Simulation summary

* Be₂Ni₃Sb₂ (R3̄m): r2SCAN+rVV10 formation energy -0.28 eV per atom
* ordered Ta₀.₅Nb₀.₅C (P6₃/mmc): r²SCAN energy above competing phases 66 meV/atom, states at Fermi level 0.22 per eV per atom
* CaMg2Bi2 (P-3m1): GGA-PBEsol (remark: without LO-TO splitting) highest zone-center phonon frequency 234 cm⁻¹
* fluorite CaF₂, at 20 GPa: GW (G0W0 from PBE) calculated band gap 11.57 eV [measured: CaF2 (Fm-3m) at ambient pressure: band gap = 12.0 eV]
* Al₂MnZr (P4/mmm): r²SCAN density 5.02 g/cm³, cohesive energy 4.39 eV/atom, states at Fermi level 0.62 per eV per atom
* half-Heusler NbRuSb (F4̄3m): DFT-LDA volume 18.8 Å³ per atom
* tetragonal BaO₂: HSE calculated band gap 3.82 eV
* MgCu2-type Al₂Lu: r²SCAN density of states within about 0.2 eV of the Fermi level 0.533 states/eV per atom, Drude plasma energy (mean over directions) 4.309 eV, resistivity times mean free path, ρλ (mean over directions) 14.32 10⁻¹⁶ Ω m²
* scheelite-type INaO₄ (I4₁/a): r²SCAN (remark: without LO-TO splitting) highest zone-center phonon frequency 848 cm⁻¹ [measured: highest zone-centre phonon = 847.3 cm⁻¹ (powder, 293 K, Raman)]
* Al₆BeLi₃Ni₄ (R3̄m): r²SCAN net magnetic moment 0.00 μB per atom
* Fe₂InRh₃ (P3̄m1), -1% biaxial strain in the (11-20) plane: GGA-PBEsol calculated band gap 0.00 eV
* half-Heusler HfPtGe (F-43m): DFT-LDA hole mass (harmonic mean over directions) 0.336 m_e, shear modulus (Hill average) 67.60 GPa, Young's modulus (Hill average) 179.7 GPa, elastic constant C11 238.1 GPa, elastic constant C12 143.5 GPa
* chalcopyrite AgGaSe₂: GGA-PBEsol shear modulus (Hill average) 18.66 GPa, Young's modulus (Hill average) 50.77 GPa, elastic constant C11 79.51 GPa, elastic constant C12 53.90 GPa, elastic constant C13 52.39 GPa [measured: C11 = 80.1 GPa (inelastic neutron scattering), C12 = 51.6 GPa (inelastic neutron scattering), C13 = 52.6 GPa (inelastic neutron scattering)]
* ordered BaMg₁.₅Cd₀.₅ (R3̄m): GGA-PBEsol logarithmic mean energy of the phonons that couple 8.1 meV, London penetration depth without defects 76 nm, coherence length without defects 66 nm, spread of the superconducting gap over the Fermi surface 19 %, product of λ and the phonons' mean square energy 102 meV²
* Bi4Sb2Te9 (C2/m), sheet, 1 layer: r2SCAN+D3(BJ) cleavage energy 0.30 J/m²
* La₂S₃ (Cmcm): r2SCAN+rVV10 density 4.67 g/cm³, energy above competing phases 73 meV/atom, cohesive energy 6.00 eV/atom [measured: La2S3 (phase not stated): density = 4.98 g/cm³ (X-ray), cohesive energy = 683.6 kcal/mol]